Simulation summary

According to PBEsol, quasi-harmonic to first order, Zr2BN (space group R-3m) has a mean linear thermal expansivity at room temperature calculated with the PBEsol functional of 5.7 ppm/K, a linear thermal expansivity α averaged from 300 K to 1000 K using the PBEsol functional of 6.9 ppm/K and a Grüneisen γ (PBEsol, 300 K) of 1.40.

According to PBEsol, quasi-harmonic to first order, Cu₂P₅Si₃ (space group Imm2, No. 44) has a mean linear thermal expansivity at room temperature calculated with the PBEsol functional of 4.4 ppm/K, a linear thermal expansivity α averaged from 300 K to 1000 K using the PBEsol functional of 5.6 ppm/K, a Grüneisen γ (PBEsol, 300 K) of 0.67 and a PBEsol temperature derivative of pressure at constant volume at room temperature of 1.33 MPa/K.

At the PBEsol, quasi-harmonic to first order level, LuNi2In (space group Fm-3m) shows a mean linear thermal expansivity at room temperature calculated with the PBEsol functional of 14.2 ppm/K, a linear thermal expansivity α averaged from 300 K to 1000 K using the PBEsol functional of 14.7 ppm/K, a Grüneisen γ (PBEsol, 300 K) of 2.05 and a PBEsol temperature derivative of pressure at constant volume at room temperature of 5.27 MPa/K.

According to PBEsol, quasi-harmonic to first order, intermetallic LiMgGa₄ (space group P6̄m2, No. 187) has a mean linear thermal expansivity at room temperature calculated with the PBEsol functional of 21.4 ppm/K and a Grüneisen γ (PBEsol, 300 K) of 1.55.

According to PBEsol, quasi-harmonic to first order, CaAgSn (space group Pnma) has a mean linear thermal expansivity at room temperature calculated with the PBEsol functional of 17.1 ppm/K, a linear thermal expansivity α averaged from 300 K to 1000 K using the PBEsol functional of 17.7 ppm/K, a Grüneisen γ (PBEsol, 300 K) of 1.67 and a PBEsol temperature derivative of pressure at constant volume at room temperature of 2.84 MPa/K.

At the PBEsol, quasi-harmonic to first order level, the plutonium cobalt nickel boride PuCo₆Ni₆B₆ (space group R3̄m, No. 166) shows a mean linear thermal expansivity at room temperature calculated with the PBEsol functional of 7.6 ppm/K, a linear thermal expansivity α averaged from 300 K to 1000 K using the PBEsol functional of 9.0 ppm/K, a Grüneisen γ (PBEsol, 300 K) of 1.46 and a PBEsol temperature derivative of pressure at constant volume at room temperature of 5.26 MPa/K.

According to PBEsol, quasi-harmonic to first order, La3Th5 (space group Im-3m) has a mean linear thermal expansivity at room temperature calculated with the PBEsol functional of 12.2 ppm/K, a linear thermal expansivity α averaged from 300 K to 1000 K using the PBEsol functional of 13.2 ppm/K, a Grüneisen γ (PBEsol, 300 K) of 1.17 and a PBEsol temperature derivative of pressure at constant volume at room temperature of 1.60 MPa/K.

According to PBEsol, quasi-harmonic to first order, the barium tin sulfide BaSnS₂ (space group P2₁/c, No. 14) has a mean linear thermal expansivity at room temperature calculated with the PBEsol functional of 15.8 ppm/K, a linear thermal expansivity α averaged from 300 K to 1000 K using the PBEsol functional of 16.4 ppm/K, a Grüneisen γ (PBEsol, 300 K) of 0.71 and a PBEsol temperature derivative of pressure at constant volume at room temperature of 0.96 MPa/K.

According to PBEsol, quasi-harmonic to first order, intermetallic SrTl₃ (space group Pm3̄m, No. 221) has a mean linear thermal expansivity at room temperature calculated with the PBEsol functional of 32.8 ppm/K, a Grüneisen γ (PBEsol, 300 K) of 2.37 and a PBEsol temperature derivative of pressure at constant volume at room temperature of 3.39 MPa/K.

According to PBEsol, quasi-harmonic to first order, the lead magnesium oxide PbMgO₃ (space group R3c, No. 161) has a mean linear thermal expansivity at room temperature calculated with the PBEsol functional of 9.0 ppm/K, a linear thermal expansivity α averaged from 300 K to 1000 K using the PBEsol functional of 10.8 ppm/K, a Grüneisen γ (PBEsol, 300 K) of 1.21 and a PBEsol temperature derivative of pressure at constant volume at room temperature of 3.29 MPa/K.

At the PBEsol, quasi-harmonic to first order level, the potassium barium phosphide KBaP (space group P6₃/mmc, No. 194) shows a mean linear thermal expansivity at room temperature calculated with the PBEsol functional of 26.7 ppm/K, a Grüneisen γ (PBEsol, 300 K) of 1.84 and a PBEsol temperature derivative of pressure at constant volume at room temperature of 2.44 MPa/K.

At the PBEsol, quasi-harmonic to first order level, the thorium iridium silicide ThIr₂Si₂ (space group I4/mmm, No. 139) shows a mean linear thermal expansivity at room temperature calculated with the PBEsol functional of 6.8 ppm/K, a linear thermal expansivity α averaged from 300 K to 1000 K using the PBEsol functional of 7.3 ppm/K, a Grüneisen γ (PBEsol, 300 K) of 1.83 and a PBEsol temperature derivative of pressure at constant volume at room temperature of 4.10 MPa/K.

At the PBEsol, quasi-harmonic to first order level, the calcium zirconium nitride CaZrN₂ (space group R3̄m, No. 166) shows a mean linear thermal expansivity at room temperature calculated with the PBEsol functional of 9.4 ppm/K, a linear thermal expansivity α averaged from 300 K to 1000 K using the PBEsol functional of 10.6 ppm/K, a Grüneisen γ (PBEsol, 300 K) of 1.90 and a PBEsol temperature derivative of pressure at constant volume at room temperature of 4.79 MPa/K.

At the PBEsol, quasi-harmonic to first order level, intermetallic PaPtSn (space group F4̄3m, No. 216) shows a mean linear thermal expansivity at room temperature calculated with the PBEsol functional of 7.6 ppm/K, a linear thermal expansivity α averaged from 300 K to 1000 K using the PBEsol functional of 8.0 ppm/K, a Grüneisen γ (PBEsol, 300 K) of 1.72 and a PBEsol temperature derivative of pressure at constant volume at room temperature of 3.01 MPa/K.

As measured, SrMoO4 (I41/a) has a linear thermal expansion coefficient of 11.5 10⁻⁶/K (powder, 298 to 1273 K, high-temperature X-ray diffraction) and a Grüneisen parameter of 0.995 (298 K, Hill average from single-crystal elastic constants, ultrasonic pulse). At the PBEsol, quasi-harmonic to first order level, strontium molybdate (SrMoO₄) (space group P4̄, No. 81) shows a mean linear thermal expansivity at room temperature calculated with the PBEsol functional of 14.4 ppm/K, a linear thermal expansivity α averaged from 300 K to 1000 K using the PBEsol functional of 15.4 ppm/K and a Grüneisen γ (PBEsol, 300 K) of 1.25.

At the PBEsol, quasi-harmonic to first order level, intermetallic NaPbBi₂ (space group P4/mmm, No. 123) shows a mean linear thermal expansivity at room temperature calculated with the PBEsol functional of 27.6 ppm/K and a Grüneisen γ (PBEsol, 300 K) of 2.44.

According to PBEsol, quasi-harmonic to first order, the aluminum rhodium oxide Al₃RhO₆ (space group R3, No. 146) has a mean linear thermal expansivity at room temperature calculated with the PBEsol functional of 5.6 ppm/K, a linear thermal expansivity α averaged from 300 K to 1000 K using the PBEsol functional of 7.5 ppm/K, a Grüneisen γ (PBEsol, 300 K) of 1.28 and a PBEsol temperature derivative of pressure at constant volume at room temperature of 3.94 MPa/K.

According to PBEsol, quasi-harmonic to first order, Y2ScTc (space group Pnma) has a mean linear thermal expansivity at room temperature calculated with the PBEsol functional of 8.7 ppm/K, a linear thermal expansivity α averaged from 300 K to 1000 K using the PBEsol functional of 9.2 ppm/K, a Grüneisen γ (PBEsol, 300 K) of 1.00 and a PBEsol temperature derivative of pressure at constant volume at room temperature of 1.67 MPa/K.

According to PBEsol, quasi-harmonic to first order, intermetallic Zr₂Ga (space group I4/mcm, No. 140) has a mean linear thermal expansivity at room temperature calculated with the PBEsol functional of 9.5 ppm/K, a linear thermal expansivity α averaged from 300 K to 1000 K using the PBEsol functional of 10.2 ppm/K, a Grüneisen γ (PBEsol, 300 K) of 1.57 and a PBEsol temperature derivative of pressure at constant volume at room temperature of 3.23 MPa/K.

At the PBEsol, quasi-harmonic to first order level, BaTaNbO6 (space group Pmc21) shows a mean linear thermal expansivity at room temperature calculated with the PBEsol functional of 7.5 ppm/K, a linear thermal expansivity α averaged from 300 K to 1000 K using the PBEsol functional of 8.5 ppm/K, a Grüneisen γ (PBEsol, 300 K) of 1.09 and a PBEsol temperature derivative of pressure at constant volume at room temperature of 2.58 MPa/K.

At the PBEsol, quasi-harmonic to first order level, Re2Co21B6 (space group Fm-3m) shows a mean linear thermal expansivity at room temperature calculated with the PBEsol functional of 7.7 ppm/K, a linear thermal expansivity α averaged from 300 K to 1000 K using the PBEsol functional of 8.8 ppm/K, a Grüneisen γ (PBEsol, 300 K) of 1.74 and a PBEsol temperature derivative of pressure at constant volume at room temperature of 6.52 MPa/K.

According to PBEsol, quasi-harmonic to first order, intermetallic Sr₄Bi₃ (space group I4̄3d, No. 220) has a mean linear thermal expansivity at room temperature calculated with the PBEsol functional of 19.1 ppm/K, a Grüneisen γ (PBEsol, 300 K) of 1.56 and a PBEsol temperature derivative of pressure at constant volume at room temperature of 1.79 MPa/K.

In experiments on ScPO4 (I41/amd), the linear thermal expansion coefficient is 5.5 10⁻⁶/K (zircon, 293 to 1473 K, average over axes, high-temperature XRD). According to PBEsol, quasi-harmonic to first order, zircon-type scandium orthophosphate has a mean linear thermal expansivity at room temperature calculated with the PBEsol functional of 5.4 ppm/K, a linear thermal expansivity α averaged from 300 K to 1000 K using the PBEsol functional of 6.8 ppm/K and a Grüneisen γ (PBEsol, 300 K) of 0.96.

According to PBEsol, quasi-harmonic to first order, CuP₂Si₂ (space group I4₁/amd, No. 141) has a mean linear thermal expansivity at room temperature calculated with the PBEsol functional of 3.3 ppm/K, a linear thermal expansivity α averaged from 300 K to 1000 K using the PBEsol functional of 4.5 ppm/K, a Grüneisen γ (PBEsol, 300 K) of 0.50 and a PBEsol temperature derivative of pressure at constant volume at room temperature of 0.97 MPa/K.

At the PBEsol, quasi-harmonic to first order level, Ge₂Na₂O₇Zr (space group P1̄, No. 2) shows a mean linear thermal expansivity at room temperature calculated with the PBEsol functional of 9.9 ppm/K, a linear thermal expansivity α averaged from 300 K to 1000 K using the PBEsol functional of 11.4 ppm/K and a Grüneisen γ (PBEsol, 300 K) of 0.90.

According to PBEsol, quasi-harmonic to first order, Ca5Rh6Sb6 (space group Im-3m) has a mean linear thermal expansivity at room temperature calculated with the PBEsol functional of 11.1 ppm/K, a linear thermal expansivity α averaged from 300 K to 1000 K using the PBEsol functional of 11.5 ppm/K, a Grüneisen γ (PBEsol, 300 K) of 1.55 and a PBEsol temperature derivative of pressure at constant volume at room temperature of 2.93 MPa/K.

At the PBEsol, quasi-harmonic to first order level, B₂BeC₂ (space group Pbcm, No. 57) shows a mean linear thermal expansivity at room temperature calculated with the PBEsol functional of 3.8 ppm/K, a linear thermal expansivity α averaged from 300 K to 1000 K using the PBEsol functional of 6.3 ppm/K, a Grüneisen γ (PBEsol, 300 K) of 0.67 and a PBEsol temperature derivative of pressure at constant volume at room temperature of 1.63 MPa/K.

According to PBEsol, quasi-harmonic to first order, the zirconium rhodium silicide Zr₄Rh₄Si₇ (space group I4/mmm, No. 139) has a mean linear thermal expansivity at room temperature calculated with the PBEsol functional of 7.8 ppm/K, a linear thermal expansivity α averaged from 300 K to 1000 K using the PBEsol functional of 8.5 ppm/K, a Grüneisen γ (PBEsol, 300 K) of 1.81 and a PBEsol temperature derivative of pressure at constant volume at room temperature of 4.46 MPa/K.

According to PBEsol, quasi-harmonic to first order, intermetallic SrAg₄Cd₂ (space group I4/mmm, No. 139) has a mean linear thermal expansivity at room temperature calculated with the PBEsol functional of 21.0 ppm/K, a Grüneisen γ (PBEsol, 300 K) of 2.26 and a PBEsol temperature derivative of pressure at constant volume at room temperature of 4.48 MPa/K.

At the PBEsol, quasi-harmonic to first order level, intermetallic YCu₄Al₈ (space group I4/mmm, No. 139) shows a mean linear thermal expansivity at room temperature calculated with the PBEsol functional of 14.9 ppm/K, a linear thermal expansivity α averaged from 300 K to 1000 K using the PBEsol functional of 16.0 ppm/K, a Grüneisen γ (PBEsol, 300 K) of 1.90 and a PBEsol temperature derivative of pressure at constant volume at room temperature of 4.80 MPa/K.

According to PBEsol, quasi-harmonic to first order, the lutetium copper silicide LuCuSi (space group P6₃mc, No. 186) has a mean linear thermal expansivity at room temperature calculated with the PBEsol functional of 13.5 ppm/K, a linear thermal expansivity α averaged from 300 K to 1000 K using the PBEsol functional of 14.2 ppm/K, a Grüneisen γ (PBEsol, 300 K) of 1.79 and a PBEsol temperature derivative of pressure at constant volume at room temperature of 4.13 MPa/K.

According to PBEsol, quasi-harmonic to first order, BBiMgPd₆ (space group P4/nmm, No. 129) has a mean linear thermal expansivity at room temperature calculated with the PBEsol functional of 12.2 ppm/K, a linear thermal expansivity α averaged from 300 K to 1000 K using the PBEsol functional of 12.8 ppm/K, a Grüneisen γ (PBEsol, 300 K) of 2.16 and a PBEsol temperature derivative of pressure at constant volume at room temperature of 5.49 MPa/K.